DFT results

| Formula | Symmetry | Case | Functional | Mean atomic volume [Å3/atom] | measured |
|---|---|---|---|---|---|
| Zr₂TiAu | P4/mmm | - | PET-OMat-S (machine-learned potential) | 20.1 | - |
| K₄InIBr₄ | I4/m | - | DFT (PBEsol) | 36.5 | - |
| Zr4CdAg | P4/mmm | - | rMS-RPBEl | 21.9 | - |
| In2Ga5N4As3 | Cm | - | r2SCAN meta-GGA | 16.7 | - |
| ScMgCu₂ | P6₃/mmc | - | r2SCAN meta-GGA | 16.5 | - |
| Ti₂VW | Fm3̄m | - | r2SCAN+D3(BJ) | 15.6 | - |
| Gd₃SbO₇ | Cmcm | - | r2SCAN meta-GGA | 13.7 | - |
| In2Sn2O5 | P-3m1 | - | rev-vdW-DF2 | 14.9 | - |
| Ti₃VO₆ | R3 | - | r2SCAN meta-GGA | 10.3 | - |
| Hf₄Ir₇Ga₆ | Im3̄m | - | r2SCAN meta-GGA | 15.9 | - |
| Tl₂ZrO₃ | Pnma | - | r2SCAN meta-GGA | 19.5 | - |
| TaTiCo10 | Pmmm | - | SevenNet-0 (machine-learned potential) | 11.5 | - |
| wakefieldite (yttrium orthovanadate) | - | - | GAM | 13.7 | volume 13.28 Å³/atom (diffraction) |
| cubic Laves phase GdRh₂ | - | - | revPBE | 18.4 | - |
| ordered Ge₀.₅Si₂.₅C | Pmm2 | +1.2% axial strain in the [100] direction | mBEEF | 14.8 | - |
| PbHg₂ZnTe₄ | R3m | - | PET-OMAD-S+D3(BJ) (machine-learned potential) | 34.0 | - |